{"compound": "amorphous Y0.73Si0.15Zr0.12OxNy (N/(N+O) = 0.27)", "method": "r2SCAN+rVV10", "remark": "a learned potential made the glass", "mass per unit volume [g cm⁻³]": 4.892, "elastic modulus [GPa]": 118.984, "average cation coordination": 5.717, "average bond distance [Å]": 2.230, "E_form [eV atom⁻¹]": -3.110}
{"compound": "gold (Au)", "space_group": "Pmmm, No. 47", "method": "r2SCAN+rVV10", "crystal density [g cm⁻³]": 17.75, "cohesion energy [eV atom⁻¹]": 3.75, "electronic DOS g(E_F) [per eV per atom]": 0.258, "experiment": "Au (Fm-3m): density 19.32 g/cm³ (cast), cohesive energy 3.83 eV per atom (with the zero-point energy taken out)"}
{"compound": "Zr3N", "space_group": "P6322, No. 182", "method": "r2SCAN", "crystal density [g cm⁻³]": 6.522, "average nearest-neighbor distance ⟨d_NN⟩ [Å]": 2.267, "lattice parameter a [Å]": 5.665, "c [Å]": 5.270, "⟨d_NN⟩ (Zr site, 2-fold coordination) [Å]": 2.267}
{"compound": "PbTeO3", "space_group": "P41", "method": "r2SCAN+rVV10", "crystal density [g cm⁻³]": 7.62, "signed distance to the hull of all other phases (positive above) [meV atom⁻¹]": -13, "cohesion energy [eV atom⁻¹]": 4.10, "experiment": "PbTeO3 (plumbotellurite): density 7.16 g/cm³ (X-ray)"}
{"compound": "Ba2PdSn6", "space_group": "P-3m1, No. 164", "method": "r2SCAN", "crystal density [g cm⁻³]": 6.91, "signed distance to the hull of all other phases (positive above) [meV atom⁻¹]": 51, "cohesion energy [eV atom⁻¹]": 3.64, "electronic DOS g(E_F) [per eV per atom]": 0.36}
{"compound": "amorphous Ta2O5-Bi2O3-Al2O3-WO3 (19.8 mol% Bi2O3, 11.3 mol% WO3 and 5.7 mol% Al2O3, balance Ta2O5)", "method": "r2SCAN+rVV10", "remark": "a learned potential made the glass", "mass per unit volume [g cm⁻³]": 7.614, "elastic modulus [GPa]": 76.024, "average cation coordination": 5.718, "average bond distance [Å]": 2.038, "E_form [eV atom⁻¹]": -2.709}
{"compound": "Sc2TiO5", "space_group": "Cmcm, No. 63", "method": "r2SCAN", "crystal density [g cm⁻³]": 3.62, "cohesion energy [eV atom⁻¹]": 7.02}
{"compound": "amorphous Co83P17", "method": "r2SCAN", "remark": "a learned potential made the glass", "volumetric mass density [g cm⁻³]": 8.27}
{"compound": "Ge2NbO6", "space_group": "P-1, No. 2", "method": "r2SCAN", "crystal density [g cm⁻³]": 6.09, "signed distance to the hull of all other phases (positive above) [meV atom⁻¹]": 58, "cohesion energy [eV atom⁻¹]": 5.60}
{"compound": "copper selenophosphate (Cu3PSe4)", "space_group": "P-43m, No. 215", "system": "+1% biaxial strain in the (001) plane", "method": "r2SCAN", "crystal density [g cm⁻³]": 5.406, "average nearest-neighbor distance ⟨d_NN⟩ [Å]": 2.352, "min. Cu–1NN distance [Å]": 2.390, "largest Cu–ligand distance in the first coordination shell [Å]": 2.396, "strain along the (001) plane normal [%]": -1.322}
{"compound": "TaNi2Te2", "space_group": "P-3m1", "method": "r2SCAN", "crystal density [g cm⁻³]": 8.51, "signed distance to the hull of all other phases (positive above) [meV atom⁻¹]": 189, "cohesion energy [eV atom⁻¹]": 4.57, "electronic DOS g(E_F) [per eV per atom]": 0.57}
{"compound": "Ti3GaN", "space_group": "Cmcm, No. 63", "method": "r2SCAN", "crystal density [g cm⁻³]": 5.58, "signed distance to the hull of all other phases (positive above) [meV atom⁻¹]": -64, "cohesion energy [eV atom⁻¹]": 5.51, "electronic DOS g(E_F) [per eV per atom]": 0.56}
{"compound": "ZnPdGa2Te5", "space_group": "P3m1, No. 156", "method": "r2SCAN+rVV10", "crystal density [g cm⁻³]": 6.26, "signed distance to the hull of all other phases (positive above) [meV atom⁻¹]": 44, "cohesion energy [eV atom⁻¹]": 3.14, "electronic DOS g(E_F) [per eV per atom]": 0.18}
{"compound": "CrTiF8", "space_group": "P21/c, No. 14", "method": "r2SCAN+U+rVV10", "crystal density [g cm⁻³]": 3.49, "signed distance to the hull of all other phases (positive above) [meV atom⁻¹]": 1}
{"compound": "Nb2V2CoNi", "space_group": "Amm2", "method": "r2SCAN", "crystal density [g cm⁻³]": 8.10, "signed distance to the hull of all other phases (positive above) [meV atom⁻¹]": 24, "cohesion energy [eV atom⁻¹]": 5.41, "electronic DOS g(E_F) [per eV per atom]": 0.93}
{"compound": "CeTiGe", "space_group": "P4/nmm, No. 129", "method": "r2SCAN", "crystal density [g cm⁻³]": 6.35}
{"compound": "Y4Ru3In", "space_group": "P4/mmm", "method": "r2SCAN", "crystal density [g cm⁻³]": 7.579, "average nearest-neighbor distance ⟨d_NN⟩ [Å]": 2.985, "lattice parameter a [Å]": 4.875, "c [Å]": 7.131, "⟨d_NN⟩ (Y site, 13-fold coordination) [Å]": 3.175}
{"compound": "Cs2In2As", "space_group": "I4/mmm, No. 139", "method": "r2SCAN+rVV10", "crystal density [g cm⁻³]": 4.92, "signed distance to the hull of all other phases (positive above) [meV atom⁻¹]": 207, "cohesion energy [eV atom⁻¹]": 2.28, "electronic DOS g(E_F) [per eV per atom]": 0.32}
{"compound": "amorphous Si0.65Ta0.26Al0.09OxNy (N/(N+O) = 0.11)", "method": "a learned potential", "density (d) [g cm⁻³]": 3.664, "atomic density [atoms/nm³]": 66.364, "mean coordination of the cations": 4.258}
{"compound": "amorphous Al19Cu55Fe21P5", "method": "r2SCAN", "remark": "a learned potential made the glass; some cells are partly ordered", "volumetric mass density [g cm⁻³]": 7.14}
{"compound": "ScHSe", "space_group": "P-6m2, No. 187", "method": "r2SCAN", "crystal density [g cm⁻³]": 4.98, "signed distance to the hull of all other phases (positive above) [meV atom⁻¹]": -52, "cohesion energy [eV atom⁻¹]": 4.38}
{"compound": "CeEr3S6", "space_group": "P21/m, No. 11", "method": "r2SCAN", "remark": "4f levels left out", "crystal density [g cm⁻³]": 5.96, "total magnetic moment without the Er 4f contribution [μB per formula unit]": 1}
{"compound": "Fe4Co4BeAl3Si4", "space_group": "P-43m", "method": "r2SCAN", "crystal density [g cm⁻³]": 6.66, "signed distance to the hull of all other phases (positive above) [meV atom⁻¹]": 16, "cohesion energy [eV atom⁻¹]": 4.82, "electronic DOS g(E_F) [per eV per atom]": 0.13}
{"compound": "HfTi2N4", "space_group": "C2/m", "method": "r2SCAN", "crystal density [g cm⁻³]": 6.78, "signed distance to the hull of all other phases (positive above) [meV atom⁻¹]": 36, "cohesion energy [eV atom⁻¹]": 6.71}